Simulation summary

monoclinic GaBa2K2BO6 [Cm, No. 8]; HSE06; average volume per atom 17.2 Å3/atom
orthorhombic InSm3S6 [Pnnm, No. 58]; r2SCAN; average volume per atom 22.4 Å3/atom [experiment: volume = 21.95 Å³/atom (diffraction)]
tetragonal PtS, -4.5% isotropic strain within the (100) plane; PET-MAD-S 1.6 (machine-learned potential); average volume per atom 17.7 Å3/atom [experiment: unstrained PtS (P42/mmc): volume = 18.36 Å³/atom (diffraction)]
orthorhombic TaW2Si6 [Fmmm, No. 69]; r2SCAN+SOC; average volume per atom 13.7 Å3/atom
rhombohedral PbAg2SrCl6 [R-3, No. 148], external pressure of 3 GPa; SCAN+rVV10; average volume per atom 25.3 Å3/atom
tetragonal ZnFeTi4 [P4/mmm, No. 123]; MS-PBEl; average volume per atom 15.2 Å3/atom
trigonal IrZnAsO6 [P-31c, No. 163]; r2SCAN; average volume per atom 10.5 Å3/atom
cubic CuIrSc2 [Fm-3m, No. 225], +0.8% isotropic strain within the (110) plane; PBEsol; average volume per atom 16.5 Å3/atom
Th2ZrNbSb2 [P-4m2]; r2SCAN; average volume per atom 26.3 Å3/atom
trigonal CdCuCsCl6 [P312, No. 149]; r2SCAN+rVV10; average volume per atom 30.8 Å3/atom
Ti3Si4C7 [R3m]; SevenNet-0 (machine-learned potential); average volume per atom 11.5 Å3/atom
orthorhombic Zr2As5 [Cmcm, No. 63]; r2SCAN+rVV10; average volume per atom 19.7 Å3/atom